First-principles data

formula & space group & system & measured & functional & computed bandgap energy [eV] \\
\hline
Zr$_3$Pd$_4$Sb$_2$As$_2$ & I$\bar{4}$2m & - & - & AM05 & 0.46 \\
barium squarate & I4$_1$/amd & - & - & PBE0 & 6.41 \\
Na$_3$SnCl$_6$ & R3 & - & - & HSE06 & 0.97 \\
CuPt-ordered InGaP2 & R3m & - & band gap = 1.85 eV (CuPt-ordered, 298 K, ordered alloy, smallest gap observed) & HSE06 & 1.49 \\
BeZn3Al4Sb4Te4 & Pm & - & - & HSE06 & 1.96 \\
TaMn$_4$Os & F$\bar{4}$3m & - & - & HSE06 & 0.00 \\
CoSeCl & P2$_1$/m & - & - & r2SCAN+rVV10 & 1.03 \\
Mg$_3$HgO$_2$F$_4$ & Cmcm & - & - & HSE06 & 5.48 \\
W$_{0.625}$Mo$_{0.375}$O$_3$ & P2$_1$/c & configurationally random alloy & - & HSE06 & 2.83 \\
Mg$_{15}$Ti$_{16}$RuO$_{48}$ & R3 & - & - & G0W0 with spin-orbit coupling & 2.80 \\
CsAs4O6Br & P6/mmm & - & - & HSE06 & 4.29 \\
Ce$_3$Ga$_3$Ge$_2$O$_{10}$S$_3$ & P$\bar{6}$2c & - & - & HSE06 & 3.13 \\
GdV$_2$Al$_{20}$ & Fd$\bar{3}$m & - & - & r2SCAN & 0.00 \\
ScMgPt & Cmcm & - & - & r2SCAN & 0.00 \\
Mo$_2$PdCu & P4/nmm & - & - & r2SCAN & 0.00 \\
CsBaF$_3$ & R3c & on the lattice of FrBaF3 & - & HSE06 & 7.55 \\
CsSr$_2$PuO$_5$ & Immm & - & - & r2SCAN+U & 1.98 \\
ZrSHCl & R3m & -2.4% uniaxial strain along [1-100] & - & HSE06+D3(BJ) & 2.89 \\
In$_5$AlP$_2$As$_4$ & R3 & - & - & HSE06 & 1.13 \\
SrHgSn & P63mc & - & - & HSE06 with spin-orbit coupling & 0.00 \\
calcium metagermanate perovskite & Pnma & -2.25% biaxial strain in the (100) plane & - & GW (G₀W₀@HSE06) & 5.40 \\
ScGa$_5$B$_2$N$_8$ & P3m1 & on the lattice of ScAl5B2N8 & - & PBEsol & 2.06 \\
Ba$_2$Au$_4$AlGaGe$_2$ & C222 & - & - & r2SCAN+rVV10 & 0.00 \\
Mg2CrWO6 & P21/c & - & - & HSE06 & 0.99 \\
SiC & Imm2 & +1.6% biaxial strain in the (100) plane & unstrained SiC (4H, P63mc): band gap = 3.25 eV (indirect) & GW (G₀W₀@r2SCAN) & 1.22 \\
CuGePS & R3m & - & - & HSE06 & 0.65 \\
Ge3N4 & P31c & +3.6% biaxial strain in the (11-20) plane & - & HSE06 & 3.31 \\
NaLaHf$_2$O$_6$ & R3 & - & - & PBEsol+U & 4.24 \\
CuPS$_3$ & P4$_2$/mnm & at 3 GPa & CuPS3 (P42/mnm) at ambient pressure: band gap = 2.2 eV (298 K, UV-vis diffuse reflectance) & HSE06 & 2.26 \\
NaAlSe2 & I4/mcm & - & - & HSE06 & 3.29 \\
Mn2CrSiS6 & R3 & - & - & r2SCAN & 0.00 \\
KSi$_2$P$_3$ & C2/c & on the r2SCAN structure & - & HSE06 & 1.68 \\